Computed values

Yb5Cu2Cd (space group I4/mcm) was studied in r2SCAN meta-GGA (remark: metallic, and in good metals electrons carry most of the heat), where its Pugh's ratio B/G equals 2.15, its speed of longitudinal sound waves equals 2.66 km/s, its transverse speed of sound equals 1.42 km/s, its average speed of sound equals 1.59 km/s, its Debye temp. equals 160 K and its lower limit of lattice thermal conductivity equals 0.35 W/m-K.
BiCa₃O₃Cl₃ (space group Pnma, orthorhombic) was studied in r2SCAN meta-GGA, where its average atomic basin volume of calcium from Bader analysis equals 13.0 Å3, its average atomic basin volume of bismuth from Bader analysis equals 23.6 Å3, its average atomic basin volume of oxygen from Bader analysis equals 15.7 Å3 and its average atomic basin volume of chlorine from Bader analysis equals 29.8 Å3.
Within r²SCAN+rVV10, AgTlB₂Br₈ (space group R-3, rhombohedral) is found to have a zz component of the Tl electric-field-gradient tensor in its principal axis system of -1.26 ×10²¹ V/m², a ηQ(Tl) of 0.00, a zz component of the Ag electric-field-gradient tensor in its principal axis system of -1.42 ×10²¹ V/m², a ηQ(Ag) of 0.00, a zz component of the B electric-field-gradient tensor in its principal axis system of -0.156 ×10²¹ V/m² and a ηQ(B) of 0.00.
CaHfIr2Al (space group I-4m2) was studied in r2SCAN meta-GGA, where its ρλ along the worst axis equals 21.1 ×10⁻¹⁶ Ω m².
Within r²SCAN with HSE06 band edges, N on S's site in Tb2S3 (space group Pnma) (site 4c at 0.12 0.25 0.94, in the growth that favours it most) is found to have a formation energy (charge +1, Fermi level at VBM) of 1.11 eV and a formation energy (charge -1, Fermi level at VBM) of 2.81 eV.
Within r2SCAN meta-GGA, Ni₉MoGe₂ (space group P4/mmm, tetragonal) is found to have a Mo 4d partial density of states at the Fermi level per eV per Mo atom of 2.16, a Ni 3d partial density of states at the Fermi level per eV per Ni atom of 0.68, a Ge 4s partial density of states at the Fermi level per eV per Ge atom of 0.015 and a Ge 4p partial density of states at the Fermi level per eV per Ge atom of 0.40.
Within r2SCAN meta-GGA, W₄TiSi₁₀ (space group I4/mmm, tetragonal) is found to have a C11 of 387 GPa, a C12 of 133 GPa, a C13 of 97.3 GPa, a C33 of 496 GPa, a C44 of 217 GPa and a C66 of 207 GPa.
Within HSE06 hybrid DFT, La3AcH8 (space group Pm-3m) is found to have a computed electronic band gap of 0.0 eV.
CrF₃ (space group P4/mbm, tetragonal) was studied in r²SCAN+U and HSE06, where its ωLO,max equals 748 cm⁻¹.
Within HSE06+BSE, CsLiHfF6 (space group P312) is found to have an Eb (lowest direct exciton) of 3.119 eV, an energy of the lowest optically active exciton of 6.410 eV and an index of refraction n at a wavelength of 589 nm accounting for electron-hole attraction of 1.514.
Within r2SCAN meta-GGA, PdMgLa (space group Pmma, orthorhombic) is found to have a C_abs/V of a small sphere in water (400–700 nm) of 25 μm²/μm³ and a C_abs/V of a small sphere in water (700–1350 nm) of 5.8 μm²/μm³.
Within r2SCAN meta-GGA, MgCoNi (space group Imma) is found to have an average vacancy-set energy of 1.73 eV.
Within r²SCAN+rVV10, amorphous Hf40La25Ta23Sr12 oxide (remark: a learned potential made the glass) is found to have an isochoric specific heat capacity from harmonic phonons at 100 K of 0.138 kJ/(kg K), an isochoric specific heat capacity from harmonic phonons at 150 K of 0.197 kJ/(kg K), an isochoric specific heat capacity from harmonic phonons at 200 K of 0.241 kJ/(kg K), an isochoric specific heat capacity from harmonic phonons at 250 K of 0.274 kJ/(kg K), an isochoric specific heat capacity from harmonic phonons at 300 K of 0.297 kJ/(kg K) and an isochoric specific heat capacity from harmonic phonons at 400 K of 0.327 kJ/(kg K).
SnAg₄Mg (space group C2/m, monoclinic) was studied in r2SCAN meta-GGA, where its C46 equals -5.7 GPa.
Cu₃IrLa₂ (space group Fmmm, orthorhombic) was studied in r2SCAN meta-GGA, where its DOS(EF) equals 0.57 per eV per atom.
C₁₀H₄I₂O₃ (space group P-1, triclinic) was studied in r²SCAN+rVV10 shifted to the HSE06 gap, where its direct absorption edge (α = 1 μm⁻¹) equals 3.13 eV, its computed excess of the optical onset over the energy gap equals 0.10 eV, its direct absorption edge (α = 10 μm⁻¹) equals 3.25 eV, its 589 nm absorption coefficient due to k-conserving transitions equals 0.00 per μm and its ideal solar cell efficiency η (thickness L = 0.5 μm, direct absorption) equals 3.2 %.
AuFeBr₄ (space group P-42c, tetragonal) was studied in r²SCAN+U+rVV10, where its magnitude of the Fe spin magnetic moment with spin-orbit coupling equals 3.84 Bohr magnetons.
SnSr₂S₃F₂ (space group Pnma, orthorhombic) was studied in r²SCAN0, where its computed minimum vertical gap between the valence and conduction bands equals 4.30 eV.
Within r2SCAN meta-GGA, Cd₅Li₂O₅ (space group C2/m, monoclinic) is found to have a wavelength of the dip in reflectivity of 650 nm and a reflectance at the dip minimum of 19 %.
Within r²SCAN+U+rVV10, MnTl₂Br₂Cl₂ (space group C2/m, monoclinic) is found to have an electron effective mass at 2° from the c axis of 0.36 m0, a me* along b of 0.61 m0 and an effective mass of conduction electrons along a direction inclined 2° to the reciprocal lattice vector a* of 1.6 m0.
In experiments on FeTbO3 (Pnma), the bulk modulus is 181 GPa (orthorhombic perovskite, powder, synchrotron XRD in diamond anvil cell). FeTbO₃ (space group Pnma, orthorhombic) was studied in r²SCAN+U+rVV10, where its bulk modulus B0 equals 201 GPa.
Within r2SCAN meta-GGA, Hf₃ScGe₄ (space group Pm, monoclinic) is found to have a ρλ along the worst axis of 32.3 ×10⁻¹⁶ Ω m².
Within r2SCAN meta-GGA, rock-salt GaAs (space group Fm-3m, cubic) is found to have an electronic density of states near the Fermi level (within about 0.2 eV) of 0.530 states/eV per atom and a mean Fermi velocity ⟨vF⟩ of 9.232 10⁵ m/s.
V₂Ca₃O₈ (space group R-3m, rhombohedral) was studied in r2SCAN meta-GGA, where its average net Bader charge per Ca atom equals 1.65 e, its average net Bader charge per V atom equals 2.25 e and its average net Bader charge per O atom equals -1.18 e.